NaDy(SO4)2·H2O [P3121] by DFT-r2SCAN (remark: 4f levels left out) => bandgap pressure coefficient α_P 77.2 meV/GPa, computed dE_g/d ln V -4.97 eV, computed change in the smallest direct energy gap per unit volumetric strain -5.00 eV, K 64.4 GPa
ullmannite (NiSbS) by DFT-r2SCAN => atomic volume 17.4 Å³ per atom; vs experiment: volume = 16.95 Å³/atom (diffraction)
tetragonal RhSrGe3 [I4mm], 300 K by DFT-r2SCAN => median mean free path (MFP) of heat-conducting phonons 14 nm, median group velocity of heat-carrying phonons 2.1 km/s, thermal-conductivity-weighted median phonon lifetime 6.5 ps
monoclinic PdTl3Na3Br8 [C2/m] by r2SCAN+rVV10 => convex hull distance ΔE_hull 64 meV atom⁻¹, cohesion energy 2.91 eV atom⁻¹, crystallographic density D_x 5.13 g/cm³, formation energy with SOC -1.089 eV atom⁻¹
Fe6SnGe [P4/mmm] by PBEsol+DMFT => largest long-lived d-shell local moment in the paramagnetic state 2.004 μ_B, instantaneous d-shell moment (maximum over sites) 2.434 μ_B
monoclinic V4MnNiO12 [C2] by r2SCAN+U => ΔE_f -2.22 eV atom⁻¹
monoclinic Cr5KO8 [C2/m] by DFT-HSE06 => computed direct band gap 4.43 eV
orthorhombic HfRbCsO3 [Cmcm] by DFT-HSE06 => computed band-gap energy 4.82 eV